DFT-r2SCAN gives SnGaPd2Ba (P4/nmm) a bulk modulus of 76 GPa.
r2SCAN+rVV10 predicts that ZnBaCl4 (Pbcn) (at 300 kelvin) has a cubic forces at classical thermal displacements percent of harmonic of 25, a four phonon percent of heat carrying phonons scattering of 21 and a tunnelling percent of conductivity of 31.
DFT-r2SCAN predicts that MnAs4 (C2/m) has a mean Bader basin volume (Mn) of 12.5 Å³ and a mean Bader basin volume (As) of 23.8 Å³.
HSE06+SOC gives ordered SnSe0.25S0.75 (Pm) a undoped Seebeck coefficient (600 K) of -276 μV/K and a undoped Seebeck coefficient (900 K) of -198 μV/K.
Experiment gives unstrained TaKO3 (Pm-3m) a smallest direct gap of 4.35 eV (single crystal, spectroscopic ellipsometry). DFT-HSE06 predicts that TaKO3 (Pm-3m) ((110) plane strained biaxially by -1%) has a calculated smallest direct gap of 4.127 eV, an energy relative to the unstrained cell of 3.744 meV/atom and a mean in-plane stress, positive in tension of -4.496 GPa.
DFT-r2SCAN predicts that ThBe4N4 (I4/m) has a magnetic moment of 0.0 μB/atom.
r2SCAN+rVV10 predicts that amorphous ITO (In:Sn = 63:37) (remark: a learned potential made the glass) has an electronic dielectric constant of 4.42 and a static dielectric constant of 15.9.
BLYP predicts that K4Nb6O17 (Pna21) has a formation energy of -2.7 eV/atom.